First-principles data

pyrochlore yttrium zirconate
functional: GW (G₀W₀@r2SCAN)
calculated band gap: 4.9 eV

Cs(HF)(H2PO4) in Pbca, orthorhombic
functional: r2SCAN
distance to the next valence band: 0.00 eV

Hf (0001) bonded to ThO2 (110)
functional: r2SCAN+rVV10
remark: this method failed a lab check: a work of adhesion's change between two substrates
work of separation: 1.61 J/m²
work of adhesion (at most twice the metal's surface energy): 1.61 J/m²
contact angle: 105 degrees

BaMgP in P4/nmm, tetragonal
functional: r2SCAN+rVV10
electrons outside the atoms per formula unit: 0.09

MgZn2O3 in P-3m1
functional: PBEsol
calculated smallest direct gap: 1.879 eV
measured: MgZn2O3 (alloy, P63mc): band gap 3.99 eV (film, optical transmission)

Hf8N5 in P-4m2, tetragonal
functional: r2SCAN
nearest neighbours (Hf–N): 2.15 Å

NiPt3O6 in Cmmm
functional: r2SCAN+U
energy above hull: 0.0 meV/atom
density: 11.01 g/cm³
formation energy with spin-orbit coupling: -0.835 eV/atom

NiRh2Ir in P4mm, tetragonal
functional: r2SCAN
width of hyperbolic range: 0.00 eV
mean interband ε2 from 800 to 2500 nm: 91

CsMg4SbAs2 in P4/mmm, tetragonal
functional: LDA
elastic constant C13: 15.58 GPa
elastic constant C33: 46.41 GPa
elastic constant C44: 14.98 GPa
Poisson's ratio (Hill average): 0.235
longitudinal speed of sound in a polycrystal: 3.958 km/s
transverse speed of sound in a polycrystal: 2.329 km/s

cubic boron arsenide, arsenic–boron divacancy
functional: HSE06
remark: v_As–v_B(-1) can rearrange into a lower defect; v_As–v_B can rearrange into a lower defect
net spin moment (charge -1): 1 μB

SiAlZrOx glass (Si:Al:Zr = 75:15:10)
functional: r2SCAN
remark: a learned potential made the glass
static dielectric constant: 5.267

KI in Fm-3m
functional: r2SCAN and r2SCAN+rVV10
highest polar longitudinal frequency: 143 cm-1
measured: zone-centre LO phonon 141 cm⁻¹ (rock salt)

Sr7Cu8ZnO16 in Cm, monoclinic
functional: r2SCAN+U
volume: 13 Å³ per atom

AmPdH3 in Pm-3m, cubic
functional: r2SCAN
volume: 11 Å³ per atom

Fe2Ni5Al in I4/mmm
functional: r2SCAN
field gradient Vzz (Fe): 2.90 ×10²¹ V/m²
field gradient's asymmetry (Fe): 0.00
field gradient Vzz (Al): 0.11 ×10²¹ V/m²
field gradient's asymmetry (Al): 0.00
quadrupole coupling size (Al): 0.401 MHz
highest NQR line (Al): 0.120 MHz

diniobium carbide (Nb2C) in P-3m1, trigonal
functional: r2SCAN
mean linear thermal expansion (100 K): 2.1 ppm/K
mean linear thermal expansion (200 K): 3.8 ppm/K
mean linear thermal expansion (300 K): 4.6 ppm/K
mean linear thermal expansion (400 K): 5.0 ppm/K
mean linear thermal expansion (500 K): 5.3 ppm/K
mean linear thermal expansion (700 K): 5.5 ppm/K
measured: Nb2C (phase not stated): linear thermal expansion coefficient 8.7 10⁻⁶/K

La2YSb3 in P-3m1
functional: r2SCAN+rVV10
resistivity times mean free path along worst axis: 133 ×10⁻¹⁶ Ω m²

MgO in Fm-3m, N on O's site next to N on O's site
functional: r2SCAN
remark: N_O–N_O(+4) may not be converged
binding energy (positive if they attract) (N_O(+1) + N_O(+3) → N_O–N_O(+4)): 3.89 eV

orthorhombic Nb2C (100)/tetragonal Ba2CaWO6 (101)
functional: r2SCAN+rVV10
shortest distance across: 2.02 Å
interface dipole: 3.66 eV

CoSb(PO4)2 in P-1, triclinic
functional: r2SCAN+U
mean electron effective mass: 1.70 electron masses

(101) La2NiGa10 surface in I4/mmm, tetragonal, 8.5 Å film
functional: PBEsol
work function: 4.2 eV

Ti4CrZn3 in P4/mmm
functional: r2SCAN
remark: With all its spins parallel, the crystal lies 38 meV per spin above this order in r2SCAN, which is far more than in the model. So its spins don't follow the model, and none of these values can be relied on
mean spins with what they induce (Cr): 1.05 μB

Rb4CdCl6 in R-3c, rhombohedral
functional: r2SCAN+rVV10
shear modulus: 11.1 GPa
Young's modulus: 28.1 GPa
Poisson ratio: 0.26
density: 3.26 g/cm³
hydrostatic bulk modulus: 19.7 GPa
universal anisotropy index: 0.19

Li4Ni3Sn(PO4)4 in Pm
functional: r2SCAN+U
density: 3.88 g/cm³
energy above competing phases: 57 meV/atom

TiPoTe in P3m1
functional: r2SCAN+rVV10
bulk modulus: 31 GPa

BaMgVF6 in P-31c
functional: r2SCAN+U
elastic constant (C11): 98.8 GPa
elastic constant (C12): 58.4 GPa
elastic constant (C13): 51.1 GPa
elastic constant (C33): 81.3 GPa
elastic constant (C44): 32.8 GPa
elastic constant (C15): 12.1 GPa

(101) ordered W0.5Mo0.5Si2 surface in P4/mmm, tetragonal
functional: r2SCAN
surface energy: 2.3 J/m²

zincblende beryllium sulfide in F-43m, cubic
functional: r2SCAN, of the electrons alone, at long wavelengths
birefringence: 0.000
refractive index: 2.221

interface of InAs with InAlAs (In fraction 0.5625) on GaAs0.375Sb0.625(001)
functional: HSE06 + SOC
electron barrier from the first layer into the second: 0.593 eV
hole barrier from the first layer into the second: 0.315 eV
calculated first layer's gap: 0.319 eV
calculated second layer's gap: 1.227 eV

La4AuIn in P2_1/m, monoclinic
functional: r2SCAN
field gradient Vzz (In): -2.24 ×10²¹ V/m²
field gradient's asymmetry (In): 0.18
quadrupole coupling size (In): 41.8 MHz
highest NQR line (In): 6.95 MHz

CaPd6In5 in Cmmm
functional: r2SCAN
bulk modulus: 114 GPa

cubic Ge (111) with a monoclinic PrNbO4 (22-1) overlayer
functional: r2SCAN+rVV10 with HSE06 band edges
remark: 4f levels left out
valence offset (film less substrate): -4.33 eV
conduction offset (film less substrate): 0.236 eV